Co2 O6 Pa1 Tl1 (space group Cmcm) | hybrid DFT (HSE06) | sizes of the largest moments within atomic spheres (Co) 2.84 μB | sizes of the largest moments within atomic spheres (O) 0.23 μB
Pr5Sn3 (space group I4/mcm) | DFT (r2SCAN) | mean Bader charge (Pr) 1.10 e | mean Bader charge (Sn) -1.84 e
Ir1 Mg1 Si1 (space group Pnma) | DFT (r2SCAN) | bulk modulus 160 GPa
Br3 Ga1 Tl2 (space group Immm) | r2SCAN+rVV10 | mean electron effective mass 0.33 m_e
Al1 In1 N2 Zr4 (space group P-6m2) | DFT (r2SCAN) | volume 16.9 Å³/atom
Ga1 Rh1 Ru2 Sc4 (space group R-3m) | DFT (r2SCAN) | colour CIELAB (L*) 72 | colour CIELAB (a*) 4 | colour CIELAB (b*) 6 | colour CIELAB (C*) 8
AgTeO3 (space group P21/m), Te vacancy, site 2e at 0.52 0.25 0.68 | r2SCAN with HSE06 band edges | unpaired electrons (charge -3) 1 | unpaired electrons (charge -4) 0.00
MgPdCu (space group Pnma) | DFT (r2SCAN) | density 7.40 g/cm³ | energy above competing phases 144 meV/atom | cohesive energy 3.57 eV/atom | states at Fermi level 0.32 per eV per atom
Cu3 Ir1 Pt2 (space group Pmmm) | SevenNet-l3i5 (machine-learned potential) (remark: without LO-TO splitting) | highest zone-center phonon frequency 223 cm-1
Ba1 Ga1 Ir1 (space group P6<sub>3</sub>/mmc) | DFT (r2SCAN) | states at the Fermi level per eV per atom of its element (Ba 5d) 0.27 | states at the Fermi level per eV per atom of its element (Ir 5d) 0.30 | states at the Fermi level per eV per atom of its element (Ga 4s) 0.040 | states at the Fermi level per eV per atom of its element (Ga 4p) 0.38
ZrTiN2 (space group R-3m), dilute P solute | DFT (PBEsol) | heat of solution of P 0.89 eV | heat of solution of P at saturation 2.66 eV | change of volume by one atom of P 11.6 Å³
LaPd<sub>5</sub>–GaSb(110) interface | r2SCAN with HSE06 band edges (remark: this method failed its lab check) | electron barrier 0.41 eV | hole barrier 0.13 eV
InAlP (18.75% In)/GaAsP (62.5% P) heterojunction, pseudomorphic on Al<sub>0.8125</sub>Ga<sub>0.1875</sub>P(001) | HSE06 + spin-orbit coupling | electron barrier from the first layer into the second 0.530 eV | hole barrier from the first layer into the second -0.702 eV | computed first layer's gap 2.112 eV | computed second layer's gap 1.939 eV
alpha-SnSe (space group Pnma) | hybrid DFT (HSE06) | computed least direct gap 1.30 eV | computed band gap with spin-orbit coupling 1.01 eV | computed least direct gap with spin-orbit coupling 1.27 eV; vs experimental value: smallest direct gap 1.3 eV, band gap 0.9 eV (orthorhombic GeS type)
NZP-type BaZr<sub>4</sub>(PO<sub>4</sub>)<sub>6</sub>, oxygen-site vacancy, 18f lattice site located at -0.02, 0.18, 0.8 | r2SCAN with HSE06 band edges | transition level above valence band (+2/0) 2.71 eV | transition level below conduction band (+2/0) 3.72 eV | transition level above valence band (0/-1) 5.59 eV | transition level below conduction band (0/-1) 0.84 eV
Al1 Fe3 Sn2 (space group P6/mmm) | DFT (r2SCAN) | shear modulus 65 GPa | Young's modulus 162 GPa